Simulation summary

At the r²SCAN level, Pm2SiO4Se [Pbcm] shows a G of 61 GPa and a Young's modulus of elasticity of 155 GPa.
At the r²SCAN level, TiNbPdAu [P4mm] shows a G of 72.8 GPa, a Young's modulus of elasticity of 192 GPa, a transverse contraction ratio of 0.32, a density of 11.1 g cm⁻³, a bulk modulus B of 179 GPa and a universal anisotropy index (5G_V/G_R + K_V/K_R − 6) of 1.1.
At the r²SCAN level, CaNiZn4 [#51] shows a G of 26.4 GPa, a Young's modulus of elasticity of 70.2 GPa, a transverse contraction ratio of 0.33, a density of 5.98 g cm⁻³, a bulk modulus B of 67.8 GPa and a universal anisotropy index (5G_V/G_R + K_V/K_R − 6) of 1.5.
According to r²SCAN, Mg4Ag3 [#139] has a G of 30.9 GPa, a Young's modulus of elasticity of 79.8 GPa, a transverse contraction ratio of 0.29, a density of 5.36 g cm⁻³, a bulk modulus B of 62.8 GPa and a universal anisotropy index (5G_V/G_R + K_V/K_R − 6) of 3.0.
At the r²SCAN level, Ca2LaNiPt8 [#166] shows a G of 66.8 GPa, a Young's modulus of elasticity of 176 GPa, a transverse contraction ratio of 0.31, a density of 14 g cm⁻³, a bulk modulus B of 157 GPa and a universal anisotropy index (5G_V/G_R + K_V/K_R − 6) of 0.23.
At the r²SCAN level, Ti2Ge3Si [#20] shows a G of 98.6 GPa, a Young's modulus of elasticity of 235 GPa, a transverse contraction ratio of 0.19, a density of 6.16 g cm⁻³, a bulk modulus B of 126 GPa and a universal anisotropy index (5G_V/G_R + K_V/K_R − 6) of 0.30.
According to r²SCAN, Nb6AlSn [#38] has a G of 68.3 GPa, a Young's modulus of elasticity of 180 GPa, a transverse contraction ratio of 0.32, a density of 8.05 g cm⁻³, a bulk modulus B of 166 GPa and a universal anisotropy index (5G_V/G_R + K_V/K_R − 6) of 0.48.
At the r²SCAN level, AgPdF6 [#2] shows a G of 15.2 GPa, a Young's modulus of elasticity of 40.1 GPa, a transverse contraction ratio of 0.32, a density of 5.14 g cm⁻³, a bulk modulus B of 34.5 GPa and a universal anisotropy index (5G_V/G_R + K_V/K_R − 6) of 3.7.
In experiments on PtN2 (Pa-3), the bulk modulus is 372 GPa (X-ray equation of state). According to r²SCAN, PtN2 [Pa-3] has a G of 205 GPa, a Young's modulus of elasticity of 506 GPa, a transverse contraction ratio of 0.24, a density of 13.2 g cm⁻³, a bulk modulus B of 321 GPa and a universal anisotropy index (5G_V/G_R + K_V/K_R − 6) of 0.87.
At the r²SCAN level, Sc3MgO [#47] shows a G of 49.5 GPa, a Young's modulus of elasticity of 123 GPa, a transverse contraction ratio of 0.24, a density of 3.13 g cm⁻³, a bulk modulus B of 76.6 GPa and a universal anisotropy index (5G_V/G_R + K_V/K_R − 6) of 1.3.
According to r2SCAN+rVV10, Na3NbO4 [#15] has a G of 54 GPa and a Young's modulus of elasticity of 134 GPa.
At the r²SCAN level, Ta2FePtSn2 [#122] shows a G of 81.3 GPa, a Young's modulus of elasticity of 212 GPa, a transverse contraction ratio of 0.31, a density of 12.5 g cm⁻³, a bulk modulus B of 182 GPa and a universal anisotropy index (5G_V/G_R + K_V/K_R − 6) of 0.01.
According to r²SCAN, ZrPd2Pt8 [C2/m] has a G of 71.9 GPa, a Young's modulus of elasticity of 196 GPa, a transverse contraction ratio of 0.36, a density of 18 g cm⁻³, a bulk modulus B of 235 GPa and a universal anisotropy index (5G_V/G_R + K_V/K_R − 6) of 0.77.
According to r²SCAN, BaCaH4 [#14] has a G of 20 GPa and a Young's modulus of elasticity of 49 GPa.
According to r2SCAN+U, TlFeO3 [#62] has a G of 73 GPa and a Young's modulus of elasticity of 192 GPa.
At the r²SCAN level, Lu2WO6 [#13] shows a G of 85 GPa and a Young's modulus of elasticity of 221 GPa.